Task: give the experimental result for Mo5As4 (Ti5Te4 type, I4/m, 18 atoms per cell).
Answer: conventional cell volume 302.1 Å³, or 16.79 Å³ per atom

Task: give the experimental result for Ho3Fe5O12 (Ia-3d, Z = 8, X-ray diffraction).
Answer: conventional cell volume 1896 Å³, or 11.85 Å³ per atom

Q: What conventional cell volume has been measured for Sb4Br2O5 (P21/c, Z = 2, 293 K, diffraction)?
A: 453.3 Å³, or 20.61 Å³ per atom.

Task: give the experimental result for CsVI3 (BaNiO3 type, P63/mmc, Z = 2, 293 K, neutron powder diffraction).
Answer: conventional cell volume 387.2 Å³, or 38.72 Å³ per atom

Q: What conventional cell volume has been measured for CuHgSeBr (Pmma, Z = 4, diffraction)?
A: 407.1 Å³, or 25.45 Å³ per atom.

Task: give the experimental result for SrWO4 (H0_4 type, I41/a, Z = 4).
Answer: conventional cell volume 348.9 Å³, or 14.54 Å³ per atom

Task: give the experimental result for TbNi12B6 (Cmc21, 76 atoms per cell, diffraction).
Answer: conventional cell volume 773.7 Å³, or 10.18 Å³ per atom

Q: What conventional cell volume has been measured for ZnH6C2S2O6 (Cc, Z = 4, 295 K, diffraction)?
A: 719.3 Å³, or 10.58 Å³ per atom.